Simulation summary

According to DD-r2SCANH, CaNaBO$_{3}$ (space group P6$_{3}$/m) has a theoretical VBM–CBM gap of 7.23 eV.

According to DFT-HSE06, SnRbAs (space group P6$_{3}$mc) has a theoretical VBM–CBM gap of 0.92 eV.

According to HSE06@PBE, Al$_{2}$GaP$_{2}$As (space group Cm) has a theoretical VBM–CBM gap of 2.29 eV.

According to DFT-HSE06, orthorhombic RuMoP has a theoretical VBM–CBM gap of 0.00 eV. As measured, RuMoP (Pnma) has a band gap of 0 eV (a metal, no gap).

According to DFT-PBEsol, fcc Ca (space group Fm-3m) (+1% biaxial strain in the (111) plane) has a theoretical VBM–CBM gap of 0.00 eV. In experiments on unstrained Ca (Fm-3m), the band gap is 0 eV (a metal, no gap).

According to DFT-PBE, ordered IrAuGa$_{1.5}$Al$_{1.5}$ (space group Pm) (-0.8% uniaxial deformation along [001]) has a theoretical VBM–CBM gap of 0.00 eV.

According to DD-r2SCANH with spin-orbit coupling, lutetium chloride (space group P6$_{3}$/m) has a theoretical VBM–CBM gap of 6.50 eV.

According to vdW-DF-cx, B2 MgAu (space group Pm-3m) (-1.6% uniaxial strain along [001]) has a theoretical VBM–CBM gap of 0.00 eV.